r2SCAN + spin-orbit coupling predicts that Ba2YInSe5 in #36 has an intrinsic σ/τ along the a axis at 900 K of 0.00068 ×10¹⁸ per Ω m s, an undoped electrical conductivity over relaxation time along the b axis at 900 K of 0.00024 ×10¹⁸ per Ω m s and a c-axis electrical conductivity per relaxation time σ/τ of the undoped material at 900 K of 0.00040 ×10¹⁸ per Ω m s.
r2SCAN meta-GGA predicts that CaZnSbBr in P-3m1 has an elastic shear modulus of 11 GPa and a Young's modulus of 28 GPa.
r2SCAN meta-GGA gives La2HfN2Te2 in #139 an energy above the convex hull of 73 meV/atom, a cohesive energy of 5.87 eV/atom, a mass density of 7.66 g cm⁻³ and a formation enthalpy with spin-orbit coupling of -1.818 eV/atom.
r2SCAN + spin-orbit coupling gives n-type carriers in Ca2Pt3O8 in #166 a (S²σ/τ)_max at T = 300 K of 23 ×10¹⁰ W/(m K² s), a (S²σ/τ)_max at T = 600 K of 33 ×10¹⁰ W/(m K² s) and a (S²σ/τ)_max at T = 900 K of 35 ×10¹⁰ W/(m K² s).
r2SCAN+rVV10 gives Ag13Ge16Te42Se29 glass (remark: a learned potential made the glass; its conductivities tend to be high) a Cahill minimum lattice thermal conductivity at 300 K of 0.28 W/m·K, a high-temperature limit of the Cahill-Pohl minimum thermal conductivity of 0.29 W/m·K, a longitudinal speed of sound of 2.40 km s⁻¹ and a transverse sound velocity vt of 1.27 km s⁻¹.
r2SCAN meta-GGA gives HfIrPtNi in #47 (cell parameters taken from TiIrPtNi) a DOS near EF (about ±0.2 eV) of 0.427 states/eV per atom, a mean carrier speed at the Fermi energy of 4.156 10⁵ m/s, a spin polarization ratio near the Fermi energy of -42.69 % and a maximum local spin moment of 0.464 μB.
r2SCAN0 gives γ-Si3N4 a formation energy from the elements of -1.19 eV/atom. Experimentally, it has a formation enthalpy of -776 kJ/mol (powder, oxide melt drop solution calorimetry).
HSE06 + spin-orbit coupling predicts that electrons in AgCuCdGeSe4 in I-4 has a thermoelectric power at 300 K and a carrier density of 1e+18 cm⁻³ of -201 μV K⁻¹ and a thermoelectric power at 300 K and a carrier density of 1e+19 cm⁻³ of -67 μV K⁻¹.